| Crystal | Symmetry | Case | Functional | Remark | Formation energy from the elements [eV/atom] | experiment |
|---|---|---|---|---|---|---|
| AgAlSTe | P1 | ordered, space group P1, 58% unlike pairs | PBEsol+D3(BJ) | doubtful: it includes the strain energy of another functional's geometry | -0.44 | - |
| BaTbNpO6 | P-31c | - | r2SCAN meta-GGA | - | -3.18 | - |
| Bi8Se3 | R-3m | - | r2SCAN+D4 | - | -0.19 | - |
| Tl$_2$HgSiTe$_4$ | I$\bar{4}$2m | - | HSE06 hybrid DFT | doubtful: it includes the strain energy of another functional's geometry | -0.26 | - |
| V$_3$Mn$_2$Al | P4mm | - | r2SCAN meta-GGA | - | -0.20 | - |
| Sr$_2$Os$_3$B$_5$ | C2 | - | r2SCAN meta-GGA | - | -0.38 | - |
| B$_3$P$_2$N | P3m1 | - | PET-OMat-S (machine-learned potential) | - | -0.32 | - |
| SrCu$_6$As$_4$ | I4/mmm | - | r2SCAN meta-GGA | - | -0.27 | - |
| gamma-caesium lead triiodide | Pnma | - | BLYP | - | -1.10 | formation enthalpy = -538.9 kJ/mol (solution calorimetry in DMSO) |
| Sc4MnRu3 | I4/mmm | - | r2SCAN meta-GGA | - | -0.51 | - |
| Zr$_2$IrGa$_3$ | P6$_3$/mmc | - | r2SCAN meta-GGA | - | -0.73 | - |
| ordered PbGe$_{0.25}$Sn$_{0.75}$ | Cmm2 | - | HSE06 hybrid DFT | - | 0.18 | - |
| Cd$_2$Ti$_4$SiC | P2/c | (2,2) superlattice | r2SCAN meta-GGA | - | -0.36 | - |
| K$_2$Mo$_3$Se$_4$ | Pm$\bar{3}$m | - | r2SCAN meta-GGA | - | -0.83 | - |
| B-phase vanadium(IV) oxide | - | - | r2SCANh | - | -2.70 | VO2 (P21/c): formation enthalpy = -172 kcal/mol (298 K) |
| LiSc$_4$Ru$_3$Rh$_3$Sb$_4$ | P$\bar{4}$3m | - | r2SCAN+rVV10 | - | -0.73 | - |
| InAsS | P2$_1$/m | - | r2SCAN+rVV10 | - | -0.46 | - |
| Y5SnSi2 | I4/mcm | - | r2SCAN meta-GGA | - | -0.80 | - |
| strontium orthogermanate | I4/mmm | - | DFT (PBEsol) | - | -2.54 | - |
| PbTh$_2$O$_2$ | I4/mmm | - | r2SCAN meta-GGA | - | -2.70 | - |
| ScNiPd$_3$In | R3m | - | r2SCAN meta-GGA | doubtful: it includes the strain energy of another functional's geometry | -0.54 | - |
| TiMnTe$_8$ | P422 | - | r2SCAN+rVV10 | doubtful: it includes the strain energy of another functional's geometry | -0.25 | - |
| RaPo | Fm-3m | - | r2SCAN+rVV10 | - | -1.75 | - |
| ErRb5O4 | Pmmn | - | r2SCAN+rVV10 | - | -1.88 | - |